DFT results

r²SCAN+D3(BJ)-ATM gives C6H2B2Cl2O4 (No. 2) (at 6 GPa) an atomic volume of 10.2 Å3/atom. As measured, C6H2B2Cl2O4 (P-1) at ambient pressure has a volume of 13.04 Å³/atom (100 K, diffraction).
HSE06 predicts that Ca5BC4Cl3 (Cmcm) has a computed band gap of 1.43 eV.
r²SCAN+U predicts that SrW2O6 (No. 12) has a 11 component of the elastic stiffness tensor in Voigt notation of 199 GPa, a 12 component of the elastic stiffness tensor in Voigt notation of 126 GPa, a 13 component of the elastic stiffness tensor in Voigt notation of 55.1 GPa, a 22 component of the elastic stiffness tensor in Voigt notation of 203 GPa, a 23 component of the elastic stiffness tensor in Voigt notation of 59.0 GPa and a 33 component of the elastic stiffness tensor in Voigt notation of 97.5 GPa.
r²SCAN+rVV10 gives Ge2AsTe4 (No. 12) a resistivity × MFP, worst axis of 34.7 ×10⁻¹⁶ Ω m².
r2SCAN predicts that ZnGa4Al (C2/c) has an electronic density of states at the Fermi level N(EF) of 0.36 per eV per atom.
r2SCAN predicts that SrAgZn2Sn (Imm2) has a 11 component of the elastic stiffness tensor in Voigt notation of 106 GPa, a 13 component of the elastic stiffness tensor in Voigt notation of 44.1 GPa, a 22 component of the elastic stiffness tensor in Voigt notation of 100 GPa, a 23 component of the elastic stiffness tensor in Voigt notation of 43.9 GPa and a 33 component of the elastic stiffness tensor in Voigt notation of 87.6 GPa.
r2SCAN predicts that Ti5Bi2 (C2/m) has a 46 component of the elastic stiffness tensor in Voigt notation of -0.9 GPa.
r²SCAN+U gives MgFeCrO4 (No. 91) a bulk modulus of 180 GPa.
r2SCAN predicts that LaPt2SnSb (No. 129) has an imaginary part of the interband dielectric function at 3 eV of 11 and an imaginary part of the interband dielectric function at 5 eV of 7.5.
r2SCAN predicts that TaNi12Ga3 (No. 123) has a plasma energy of 2.28 eV, a √⟨v_F²⟩ of 2.12 ×10⁵ m/s, a product of resistivity and mean free path of 24.8 ×10⁻¹⁶ Ω m², a lowest free-carrier plasma energy of 1.70 eV, a maximum plasma energy ħω_p of 2.51 eV and a resistivity scaling figure of merit ρλ for the best axis of 20.3 ×10⁻¹⁶ Ω m².
r²SCAN+U predicts that CsCrV2O7 (P2/c) (at 300 K) has a phonon frequency below which 50% of the heat is carried of 67 cm⁻¹ and a phonon frequency below which 90% of the heat is carried of 295 cm⁻¹.
r2SCAN gives YNiGa3Ge (No. 107) an optical reflectivity R at 450 nm of 57 %, an optical reflectivity R at 550 nm of 61 %, an optical reflectivity R at 633 nm of 59 % and an optical reflectivity R at 650 nm of 59 %.